First-principles data

Compound	Symmetry	Case	Theory	Remark	Result	observed
Cd₃PbO	Pm-3m	-	r2SCAN+rVV10	-	volume 20.3 Å³/atom	-
shandite Ni₃Sn₂S₂	-	-	GGA-PBEsol	-	resistivity at 300 K 42.7 μΩ cm	resistivity = 40 μΩ cm (polycrystal, 98% dense, 300 K, Linseis LSR3-800)
GeSi₃	R3m	biaxially strained by -3% in the (0001) plane	GGA-PBE	without LO-TO splitting	highest zone-center phonon 511 cm-1	Si0.75Ge0.25 (diamond-type random alloy, Fd-3m): highest zone-centre phonon = 502 cm⁻¹ (film, 300 K, Raman scattering)
BaYbTe₂	R-3m	-	GGA-PBE	-	volume 37.2 Å³/atom	-
GaBAsSb	R3m	-	MACE-MPA-0 (machine-learned potential)	-	lowest optical phonon at the zone centre (negative if imaginary) 71.61 cm⁻¹	-
Nb₃Ga₂	P4/mbm	-	GGA-PBEsol	-	mean linear thermal expansion at 300 K in the full quasi-harmonic approximation by PBEsol 7.4 10⁻⁶/K; share of the other modes' expansion at 300 K that stiffening modes cancel, by PBEsol 0.0 %; product of the bulk modulus at 0 K and the squared mean linear expansion at 300 K by PBEsol 9.1 J/(m³ K²)	-
CdAl3P3Se	P3m1	-	r2SCAN+rVV10	-	density 3.45 g/cm³; energy above competing phases 38 meV/atom; cohesive energy 3.93 eV/atom	-
rock-salt rubidium bromide	Fm-3m	-	GGA-PBEsol	-	lattice constant a 6.848 Å; density 3.420 g/cm³; mean distance to the nearest neighbour 3.424 Å; mean distance from Rb to its 6 nearest neighbours 3.424 Å	a = 6.85 Å, density = 3.35 g/cm³ (cubic, 298 K)
NaNi₃O₆	C2/m	neutral O vacancy defect	r²SCAN	-	change of the net moment by a vacancy 0.00 μB	-
Pd₂ZnP	Pmn2₁	-	r²SCAN	-	formation energy -0.42 eV/atom	-
AgUOsO₆	P2₁	-	r2SCAN+U	-	formation energy -1.88 eV/atom	-
scheelite strontium tungsten oxide	I4₁/a	-	GGA-PBE	-	formation energy -2.67 eV/atom	formation enthalpy = -1639 kJ/mol (298 K, Barin's thermochemical tables)
(1 0 0)-oriented antiperovskite Yb₃SnO surface	-	-	r2SCAN+rVV10	-	surface energy 1.28 J/m2	-
diiridium phosphide (Ir₂P)	Fm-3m	-	r²SCAN	-	density 16.16 g/cm³; cohesive energy 6.35 eV/atom; states at Fermi level 0.25 per eV per atom	density = 16.163 g/cm³ (x-ray)
lanthanum orthotantalate (LaTaO₄)	P2/c	-	GGA-PBE	-	mean distance from the La site to its 6 nearest neighbours 2.473 Å	-
K₃Hg₂Sc₃O₈	P-1	-	r²SCAN	-	magnetic moment 0.00 μB/atom	-
beta-niobium hemicarbide	P-31m	-	r²SCAN	-	formation energy -0.57 eV/atom	Nb2C (phase not stated): formation enthalpy = -0.656 eV/atom (298 K)
KPtO₃	Pm-3m	-	r²SCAN	-	volume 12.5 Å³/atom	-
(0001)-oriented WCoAl surface	P3₁12	10.7 Å thin film	GGA-PBE	doubtful: it includes the strain energy of another functional's geometry	surface energy 1.62 J/m2	-
Heusler HfPd₂Al	-	-	LDA	-	volume 15.6 Å³/atom	-
Ta₃Fe₂OsSb₃	Imm2	-	GGA-PBE	-	density 12.07 g/cm³; energy above competing phases 19 meV/atom; cohesive energy 5.88 eV/atom	-
C2Cl6	R-3	-	optB86b-vdW	-	theoretical band gap 4.50 eV	-
TlAg₂GaTe₄	I-4	-	r2SCAN+rVV10	-	density 6.43 g/cm³; energy above competing phases 45 meV/atom; cohesive energy 2.92 eV/atom	-
WOBr₂	C2/m	-	optB86b-vdW	-	magnetic moment 0.00 μB/atom	-
PbMnF₄	Fdd2	-	PBE+U	-	density 5.91 g/cm³	-
hcp Cd	P63/mmc	at 3 GPa	PBE+D4	-	lowest optical phonon at the zone centre (negative if imaginary) 48.47 cm⁻¹	-
Ni₂(BO₃)(NO₃)	R32	-	r2SCAN+U	-	formation energy -1.29 eV/atom	-
VCoPt	Imm2	-	r²SCAN	-	density 12.90 g/cm³; cohesive energy 5.34 eV/atom; states at Fermi level 0.87 per eV per atom	-
double perovskite Ca₂FeOsO₆	-	-	GGA-PBE	-	volume 11.6 Å³/atom	-
HfSiC₂	R3m	[0001] axis strained uniaxially by +2%	r²SCAN	-	energy relative to the unstrained cell 5.440 meV/atom; uniaxial stress, positive in tension 6.704 GPa	-
CsCl-type ruthenium monoaluminide	-	-	r²SCAN	-	electron-phonon coupling constant λ 0.390; electrons' mean free path at 300 K 8.726 nm	-
Sb₂SeTe₂	-	ultrathin sheet, bilayer, one layer rotated by 180°, Te directly above Sb	HSE06@PBE	-	theoretical smallest direct gap 0.680 eV	-